Computed values

Q: What does LDA give for gamma-TiAl (under an applied pressure of 4 GPa)?
A: The density of states within about 0.2 eV of the Fermi level is 0.886 states/eV per atom and the mean Fermi velocity is 3.748 10⁵ m/s.

In the lab, Mo (Im-3m) at ambient pressure shows a volume of 15.59 Å³/atom (diffraction).
Task: estimate the PET-MAD-S 1.6 (machine-learned potential) result for Mo (under an applied pressure of 2.5 GPa).
Answer: volume 16 Å³/atom

In experiments on MnO(OH) (monoclinic, P21/c), the density is 4.2 g/cm³.
Q: What does r2SCAN+rVV10 give for MnO(OH) [Cm]?
A: The density is 4.01 g/cm³, the energy above competing phases is 40 meV/atom and the cohesive energy is 4.59 eV/atom.

Q: What does r²SCAN give for cesium zinc sulfide (Cs2Zn3S4) [Ibam]?
A: The formation energy is -1.2 eV/atom.

Task: estimate the r2SCAN+rVV10 result for manganese zirconium telluride (MnZrTe3) [R-3].
Answer: density 6.12 g/cm³, energy above competing phases 62 meV/atom and cohesive energy 4.19 eV/atom

Task: estimate the r²SCAN result for potassium nickel bismuth sulfide (KNi3BiS2) [R-3m].
Answer: net magnetic moment 0.0 μB/atom

Task: estimate the r2SCAN+U result for ZnCoO2 [Pna21].
Answer: calculated least direct gap 1.27 eV

Q: What does r²SCAN give for TbRhBi intermetallic [F-43m]?
A: The volume is 24 Å³/atom.

Q: What does SevenNet-0 (machine-learned potential) give for Ag2InAu intermetallic [P4/mmm]?
A: The shear modulus (Hill average) is 9.74 GPa, the Young's modulus (Hill average) is 28.22 GPa, the elastic constant C11 is 106.8 GPa, the elastic constant C12 is 88.69 GPa, the elastic constant C13 is 80.82 GPa and the elastic constant C33 is 101.0 GPa.

Task: estimate the r²SCAN result for bismuth titanium oxide (Bi4Ti3O12) [I4/mmm].
Answer: calculated least direct gap 2.74 eV

Q: What does r²SCAN give for Ti2BSb [P63/mmc]?
A: The calculated band gap is 0.0 eV.

Q: What does PBEsol give for ordered Ta0.5Nb0.5N [Pmm2]?
A: The bulk modulus is 350 GPa.

Q: What does vdW-DF2 give for an atomically thin sheet of MoO2Br2 [Cc] (2 layers thick)?
A: The cleavage energy is 0.3 J/m2.

Task: estimate the PBEsol result for Sn2GeSiO8 [Pm] ((001) biaxial strain, ε = +1.5%).
Answer: calculated smallest direct gap 0.965 eV

Task: estimate the PBEsol result for gallium aluminum arsenide (GaAl2As3) [I-4m2].
Answer: lowest optical phonon at the zone centre (negative if imaginary) 78.08 cm⁻¹, mean lattice thermal conductivity at 300 K 35.68 W/(m K), lattice thermal conductivity across the c axis at 300 K 39.50 W/(m K) and mean lattice thermal conductivity at 300 K with a single isotope of each element 36.01 W/(m K)

Q: What does r²SCAN give for rubidium chromium fluoride (RbCrF6) [R-3]?
A: The volume is 15 Å³/atom.

Task: estimate the PBE0 result for ZnNi(CN)4 [P42/mcm].
Answer: band gap by PBE0 6.06 eV

Q: What does r²SCAN give for ordered Zr0.25Ti0.75N [Pm-3m]?
A: The formation energy is -1.9 eV/atom.

Task: estimate the HSE06 result for ordered Bi2Te1.5Se1.5 [R-3m].
Answer: calculated least direct gap 0.66 eV

Task: estimate the HSE06 result for K3LuI6 [C2].
Answer: calculated band gap 4.7 eV

Q: What does r²SCAN give for nickel zinc phosphide (Ni12Zn2P7) [R-3]?
A: The density is 6.81 g/cm³, the energy above competing phases is 61 meV/atom, the cohesive energy is 4.35 eV/atom and the states at Fermi level is 0.66 per eV per atom.

Task: estimate the GW (G₀W₀@LDA) result for GeSi3 [P-4m2] (+1.2% biaxial strain in the (110) plane).
Answer: calculated smallest direct gap 1.089 eV

Q: What does PBE+D3(BJ) give for an atomically thin sheet of indium telluride (InTe) (2L, θ = 0°, Te-over-hollow registry)?
A: The binding energy of the two layers is 0.301 J/m².

Task: estimate the r2SCAN, of the electrons alone, at long wavelengths result for Sr2BiTaO6 [C2/m].
Answer: refractive index 2.240 and birefringence 0.034

Task: estimate the r²SCAN result for LiIrAl2 intermetallic [Fm-3m].
Answer: phonon-limited resistivity at 300 K 10 μΩ cm

Task: estimate the PBE result for tantalum niobium oxide (TaNbO5) [P21/m] (under uniaxial strain of -2.4% in the [010] direction) (remark: doubtful).
Answer: mean electron effective mass 0.83 m_e

Q: What does HSE06 give for potassium platinum telluride (K2PtTe2) [Immm]?
A: The volume is 33 Å³/atom.

Q: What does G₀W₀@r2SCAN, before the exciton give for cesium strontium calcium hydride (Cs2SrCaH6) [Fm-3m]?
A: The calculated band gap by G0W0, before the exciton is 5.64 eV.

Q: What does HSE06 give for cesium sodium iodide (CsNa2I3) [Immm]?
A: The calculated band gap is 4.6 eV.

Q: What does r2SCAN+rVV10 give for LiTaOF4 [P4/n]?
A: The density is 5.26 g/cm³, the energy above competing phases is 7 meV/atom and the cohesive energy is 5.74 eV/atom.

Q: What does r2SCAN+U give for 6H perovskite Ba3Fe2TeO9?
A: The density is 6.45 g/cm³ and the energy above competing phases is 41 meV/atom.

Q: What does r2SCAN+rVV10 give for TlPbTe2Cl2 [P4mm]?
A: The density is 6.85 g/cm³, the energy above competing phases is 43 meV/atom, the cohesive energy is 3.00 eV/atom and the states at Fermi level is 0.15 per eV per atom.